DFT results

r2SCAN+U predicts that Ba2UTiO6 (space group Immm) (remark: the magnetic order is undecided) has a total magnetic moment per atom of 0.2 μB per atom.

PBE+D3(BJ) gives β-cristobalite silica (space group I-42d, #122) (+2.25% biaxial strain in the (001) plane) an atomic volume of 14 A^3/atom. Experimentally, unstrained SiO2 (P3221) has a volume of 12.56 Å³/atom (diffraction).

PBE predicts that perovskite potassium magnesium hydride has a B0 of 35 GPa.

r2SCAN predicts that AuCl (space group P42/ncm) has an electron DOS mass of 1.36 mₑ, an electron effective mass in the lightest direction of 1.08 mₑ, a heaviest principal electron mass of 1.46 mₑ, a CB to CB+1 separation ΔE at the CBM k-point of 1.20 eV, a hole density-of-states effective mass of 3.67 mₑ and a minimum eigenvalue of the hole effective-mass tensor of 0.50 mₑ.

r2SCAN+rVV10 with independent particles and HSE06's gap gives Tl₃NbTe₄ (space group I-43m, #217) (gap: HSE06, wavelength: 589, thickness: 500) a high-frequency dielectric constant ε∞ in the independent-particle approximation of 10.28.

PBEsol predicts that BST50 (BaSrTi₂O₆) (space group Pm, #6) (-0.8% biaxial strain in the (100) plane) has a calculated lowest direct band-gap energy E_dir of 2.260 eV. Measurements on BaSrTi2O6 (alloy, Pm-3m) find a smallest direct gap of 3.96 eV (film, optical transmittance).

HSE06 predicts that NaCuTiN2 (space group P-4m2) has a calculated lowest direct band-gap energy E_dir of 2.561 eV.

r2SCAN+rVV10 predicts that B1 thorium monoantimonide has an enthalpy of formation of -1.1 eV atom⁻¹.